Compound; Symmetry; Case; Theory; Result; experimental value
orthorhombic ordered In0.5Al0.5P; Pmm2; -; PET-OMAD-S (machine-learned potential); "lowest optical-branch frequency at the BZ center (negative for an imaginary mode) 49.82 cm-1; average linear thermal expansion coefficient at 300 K 2.970 ppm/K; mode-averaged Grüneisen parameter at T = 300 K 0.414; heat capacity C_p at 300 K 43.52 J/(mol K); S(298.15 K) 55.98 J/(mol K)"; -
orthorhombic Ca2Ru2Ga; Immm; -; DFT-r2SCAN; "convex hull distance ΔE_hull 22 meV atom⁻¹; cohesive energy (E_coh) 4.15 eV/atom; density of states at the Fermi level 0.39 per eV per atom; bare Sommerfeld coefficient 4.60 mJ/(mol K²); calculated density 5.64 g/cc"; -
CsCl-type iron monosilicide (FeSi); -; -; DFT-PBEsol; "average linear thermal expansion coefficient at 300 K 8.990 ppm/K; mode-averaged Grüneisen parameter at T = 300 K 2.048; heat capacity C_p at 300 K 42.88 J/(mol K); S(298.15 K) 38.82 J/(mol K)"; "FeSi (P213): linear thermal expansion coefficient 15.7 10⁻⁶/K (polycrystal, 273 K, dilatometry), heat capacity 11.4 cal/(mol K) (298 K); FeSi (ε, P213): standard entropy 11 cal/(mol K) (298 K)"
hexagonal MoRuGe; P-6m2; -; PBEsol+DMFT; Sommerfeld coefficient γ 2.631 mJ/(mol K²); -
tetragonal RbCo2P2; I4/mmm; -; PBEsol+DMFT; Sommerfeld coefficient γ 5.820 mJ/(mol K²); -
monoclinic Fe3(O2)4(PO4)2; C2/m; -; r²SCAN+U; "heat capacity at 50 K and constant volume 67 J/(mol K); heat capacity at 100 K and constant volume 176 J/(mol K); heat capacity at 200 K and constant volume 309 J/(mol K); heat capacity at 298 K and constant volume 374 J/(mol K); heat capacity at 600 K and constant volume 464 J/(mol K); heat capacity at 1000 K and constant volume 500 J/(mol K)"; -
chalcopyrite BeGeAs2; -; -; r²SCAN, harmonic; "r2SCAN ratio of the top to the bottom of the first phonon gap (1 if gapless) 1.12; zero-point energy (r2SCAN) 49.1 meV atom⁻¹; r2SCAN vibrational entropy at 298 K 103.2 J/(mol K)"; -
Fe5Ir; Amm2; +0.75% shear strain between [100] and [001]; PBEsol+DMFT; Sommerfeld coefficient γ 26.868 mJ/(mol K²); -
tetragonal Ru2Pt2NiAl5(1 1 0) slab; P4/mmm; 6.4 Å film; PBEsol+DMFT; Sommerfeld coefficient γ 8.66 mJ/(mol K²); -
MgZnMn4S8; I-4m2; -; DFT-r2SCAN; "convex hull distance ΔE_hull 54 meV atom⁻¹; cohesive energy (E_coh) 3.82 eV/atom; density of states at the Fermi level 0.28 per eV per atom; bare Sommerfeld coefficient 9.1 mJ/(mol K²); calculated density 3.57 g/cc"; -
cubic MgSc2In; Fm-3m; -; PET-OMAD-S (machine-learned potential); "lowest optical-branch frequency at the BZ center (negative for an imaginary mode) 157.1 cm-1; average linear thermal expansion coefficient at 300 K 15.87 ppm/K; mode-averaged Grüneisen parameter at T = 300 K 1.573; heat capacity C_p at 300 K 96.24 J/(mol K); S(298.15 K) 137.92 J/(mol K)"; -
monoclinic Ir2Cu2Ni; C2/m; -; PBEsol+DMFT; Sommerfeld coefficient γ 14.440 mJ/(mol K²); -
orthorhombic CaLaCu4; Immm; -; DFT-r2SCAN; "convex hull distance ΔE_hull 16 meV atom⁻¹; cohesive energy (E_coh) 3.74 eV/atom; density of states at the Fermi level 0.60 per eV per atom; bare Sommerfeld coefficient 8.52 mJ/(mol K²); calculated density 5.98 g/cc"; -
tetragonal Y2MgIn; P4/mmm; -; DFT-r2SCAN; "convex hull distance ΔE_hull 23 meV atom⁻¹; cohesive energy (E_coh) 3.48 eV/atom; density of states at the Fermi level 0.69 per eV per atom; bare Sommerfeld coefficient 6.48 mJ/(mol K²); calculated density 4.90 g/cc"; -
trigonal SrAg2S2; P-3m1; -; PET-OMAD-S (machine-learned potential); "lowest optical-branch frequency at the BZ center (negative for an imaginary mode) 65.25 cm-1; average linear thermal expansion coefficient at 300 K 22.25 ppm/K; linear thermal expansion coefficient perpendicular to the c axis at 300 K 20.20 ppm/K; linear thermal expansion coefficient parallel to the c axis at 300 K 26.36 ppm/K; mode-averaged Grüneisen parameter at T = 300 K 2.255; heat capacity C_p at 300 K 124.55 J/(mol K)"; -
MnFeSbO6; P42nm; -; r²SCAN+U; "heat capacity at 50 K and constant volume 12.6 J/(mol K); heat capacity at 100 K and constant volume 50.4 J/(mol K); heat capacity at 200 K and constant volume 120.6 J/(mol K); heat capacity at 298 K and constant volume 161.1 J/(mol K); heat capacity at 600 K and constant volume 204.3 J/(mol K); heat capacity at 1000 K and constant volume 216.9 J/(mol K)"; -